Calculated properties

orthorhombic B6Mo5 [Cmmm]
functional: r²SCAN+DMFT at 600 K with a fixed double counting
magnetic ions' share of the states at the poorer edge of the gap by DMFT, taken as 0 if there is no gap or a wide band sets it: 0.00 %

monoclinic NbS4Ti [C2/m]
functional: r²SCAN+rVV10
electrons per atom (filled shells, Ti 3d): 2.7
band centre from the Fermi level (filled shells, Ti 3d): -3.50 eV
electrons per atom (filled shells, Nb 4d): 3.9
electrons per atom (filled shells, S 3p): 4.5
band centre from the Fermi level (filled shells, S 3p): -3.55 eV

orthorhombic Ag2F5RbZn [Immm]
functional: r²SCAN
calculated least direct gap: 2.09 eV

monoclinic Cs2GeS4 [C2/m]
functional: r²SCAN+rVV10
field gradient Vzz (Ge): -10.7 ×10²¹ V/m²
field gradient's asymmetry (Ge): 0.35
quadrupole coupling size (Ge): 50.9 MHz
highest NQR line (Ge): 8.41 MHz

Cr3Rh2O12 [Pbcn]
functional: r²SCAN+U
energy of formation: -1.43 eV per atom

K3FeO4 [P212121]
functional: r²SCAN+U
bulk modulus: 38 GPa

ZrVCo [Imma]
functional: r²SCAN
interband ε2 (0.5 eV): 60
interband ε2 (0.75 eV): 49
interband ε2 (1 eV): 51
interband ε2 (1.25 eV): 44
interband ε2 (1.5 eV): 41
interband ε2 (2 eV): 30

rhombohedral Ba2Ga6PdRu [R-3m]
functional: r²SCAN
remark: metallic, and in good metals electrons carry most of the heat
bulk over shear modulus: 2.03
longitudinal sound speed: 4.30 km/s
transverse sound speed: 2.34 km/s
mean sound speed: 2.61 km/s
Debye temperature: 276 K
minimum lattice thermal conductivity: 0.63 W/(m K)

2H-SnS2 [P-3m1]
functional: r²SCAN+D3(BJ)
lowest optical phonon at the zone centre (negative if imaginary): 209.4 cm⁻¹
lattice thermal conductivity across the c axis at 300 K: 16.38 W/(m K)
experimental value: SnS2 (P-3m1): thermal conductivity = 3.45 W/(m K) (nanostructure, 16 nm, in the basal plane, 295 K, microfabricated thermoelectric measurement platform)

tetragonal Al2Co3Nb [P4/mmm], under 10 GPa pressure
functional: HSE06
lowest optical phonon at the zone centre (negative if imaginary): 149.9 cm⁻¹

monoclinic AlLi2Mn2NiO8 [C2/m]
functional: r²SCAN+U
density: 4.25 g/cm³
energy above competing phases: 3 meV/atom

CuPS [Pnma]
functional: HSE06
remark: doubtful
calculated smallest direct gap: 0.724 eV

tetragonal MoO2(100)/Fe3Si(110) interface
functional: r²SCAN+rVV10
work of separation: 1.79 J/m²
shortest distance across: 1.65 Å
contact potential: 1.52 eV

monoclinic Al3InN6Sc2 [Pm]
functional: SevenNet-l3i5 (machine-learned potential)
elastic Debye temperature: 692.9 K

hexagonal GeNi6Sn [P-6m2], 119Sn nuclear gamma resonance (NGR) spectrum
functional: r²SCAN
isomer shift against CaSnO3 or SnO2 (Sn): 1.30 mm/s
quadrupole splitting (Sn): 0.12 mm/s
field gradient Vzz (Sn): -1.46 ×10²¹ V/m²
field gradient's asymmetry (Sn): 0.00

monoclinic Ag7AuCa2P4 [Pm], -1.2% (001) biaxial strain
functional: SevenNet-l3i5 (machine-learned potential)
energy relative to the unstrained cell: 1.659 meV/atom
mean in-plane stress, positive in tension: -1.175 GPa